Ba3CdO4 in Pm-3m | PET-OMAD-S (machine-learned potential) | arithmetic mean of the Voigt and Reuss shear moduli 41.49 GPa | VRH Young's modulus 105.5 GPa | frequency of the highest optical mode at Γ in the computed cell 247.5 cm⁻¹ | Poisson's ratio (Hill) 0.271 | longitudinal sound speed in the polycrystalline material 4.560 km s⁻¹ | transverse sound velocity v_t of the polycrystalline aggregate 2.556 km s⁻¹
rhombohedral CaPb2GeS4 in R-3m, rhombohedral | r2SCAN with spin-orbit coupling | VBM spin splitting (r2SCAN) 0.000 meV | r2SCAN Rashba coefficient α_R at the valence band maximum 0.00 eV Å | r²SCAN spin-splitting energy ΔE at the CBM 0.000 meV | Rashba parameter at the conduction band minimum (r2SCAN) 0.00 eV Å | r2SCAN VBM valley splitting 0.000 meV
Zr6NiBi2 in P-62m | r²SCAN | density ρ 8.53 g/cc | energy relative to competing phases -55 meV per atom | cohesive energy E_c 5.26 eV/atom | DOS at the Fermi level 0.72 per eV per atom
monoclinic AcICl3 in P21, monoclinic | r2SCAN+rVV10 | density ρ 4.87 g/cc | energy relative to competing phases 49 meV per atom | cohesive energy E_c 4.17 eV/atom
tetragonal PbCdF4 in I41/amd, tetragonal | r²SCAN | density ρ 7.29 g/cc | energy relative to competing phases 19 meV per atom | cohesive energy E_c 3.74 eV/atom
antifluorite dilithium oxide | PBEsol (remark: without LO-TO splitting) | highest optical phonon frequency at Γ 539 cm⁻¹; vs expt.: highest zone-centre phonon = 520 cm⁻¹ (antifluorite, powder, Raman spectroscopy)
cubic LuPdSb in F-43m, cubic, at the lattice parameters of LuNiSb | PBEsol (remark: without LO-TO splitting) | highest optical phonon frequency at Γ 206 cm⁻¹
tetragonal vanadium antimonate (VSbO4) in I41md, tetragonal | r2SCAN+rVV10 | V/N 10.9 Å^3/atom
trigonal W2Mo in P-3m1, trigonal | r²SCAN | density ρ 16.22 g/cc | energy relative to competing phases 3 meV per atom | cohesive energy E_c 7.19 eV/atom | DOS at the Fermi level 0.44 per eV per atom
orthorhombic scandium oxyiodide (ScOI) in Pmmn, orthorhombic | r2SCAN, averaged at 300 K | direction-averaged hole mass 0.92 m_0
cubic MnCoNiGe in F-43m, cubic | r²SCAN | maximum magnetic moment on an individual atom 3.64 μB | saturation magnetization 1.44 T | spin polarization ratio at the Fermi energy (absolute value) 36 % | lowest energy among non-FM spin configurations, referenced to FM 48.9 meV per magnetic atom; vs expt.: MnCoNiGe (alloy, Fm-3m): saturation moment per atom = 1.025 μB (5 K, magnetisation isotherm to 50 kOe)
CsInO2 in P63/mmc, neutral In vacancy, 32-atom cell | PBEsol | computed max. energy gap near E_F 2.086 eV | computed E_gap (HOMO-LUMO) 0.000 eV
hexagonal BaTlSn4 in P6/mmm, hexagonal | r²SCAN | fraction of incident solar radiation absorbed by a flat surface 31 % | −Re(ε)/Im(ε) at a wavelength of 800 nm 0.71 | optical reflectance for 800 nm light 67 % | visible light transmission (VLT) at 10 nm film thickness 20 % | reflectance difference between polarizations at 800 nm 38 points
Li2CrVO4 in C2/m | r2SCAN+U | computed direct gap E_g^dir 1.50 eV
cubic B4Sb3P in P-43m, cubic | PBE | V/N 16.5 Å^3/atom
triclinic BaBe2V2O8 in P-1, triclinic | r2SCAN+rVV10 | ΔE_f -2.85 eV/atom
cubic Li2BeSi in F-43m, cubic | r²SCAN | ΔE_f -0.17 eV/atom
AgAlSi2O6 in Fmm2 | r²SCAN | density ρ 2.56 g/cc | energy relative to competing phases 62 meV per atom | cohesive energy E_c 5.91 eV/atom
triclinic Sr5I2O12 in P1, triclinic, non-spin-polarized | PBE | density ρ 4.84 g/cc | cohesive energy E_c 4.36 eV/atom
hexagonal LaNi4Ga in P-6m2, hexagonal | PBEsol | electronic density of states near the Fermi level (within about 0.4 eV) 0.687 states/eV per atom
rhombohedral Ru4GeSi3 in R3, rhombohedral | PBE | computed minimum direct band gap 0.284 eV
orthorhombic Sr2RuTcO6 in Cmcm, orthorhombic | r²SCAN | maximum magnetic moment on an individual atom 1.43 μB | saturation magnetization 0.00 T
orthorhombic HfZrNi4Si4 in Cmmm, orthorhombic | LDA | V/N 13.0 Å^3/atom
cubic PdZnAs in F-43m, cubic | r2SCAN, for the best-conducting or the mean polarisation (remark: above a zero of ε1 at 1.78 eV that is too damped to count) | lowest plasmon energy for the electric field along the most conductive direction or averaged over directions 15.41 eV